{"compound": "cubic mercuric telluride (HgTe)", "space_group": "#216", "system": "uniaxial strain ∥ [111]: +1%", "method": "SG4", "remark": "without LO-TO splitting", "highest zone-center phonon [cm-1]": 109, "measured": "HgTe (zinc blende, F-43m): highest zone-centre phonon = 116 cm⁻¹ (film, 1.5 K, resonant Raman scattering)"}
{"compound": "Hf2Ti4AgSb", "space_group": "Pm", "method": "PET-OMat-S (machine-learned potential)", "remark": "without LO-TO splitting", "highest zone-center phonon [cm-1]": 281}
{"compound": "tetragonal BaLaS2F", "space_group": "#129", "system": "+1% biaxial (100) strain at constant perpendicular cell length", "method": "r²SCAN", "remark": "without LO-TO splitting", "highest zone-center phonon [cm-1]": 364}
{"compound": "rhombohedral HgCd3STe3", "space_group": "#160", "method": "r²SCAN", "remark": "without LO-TO splitting", "highest zone-center phonon [cm-1]": 262}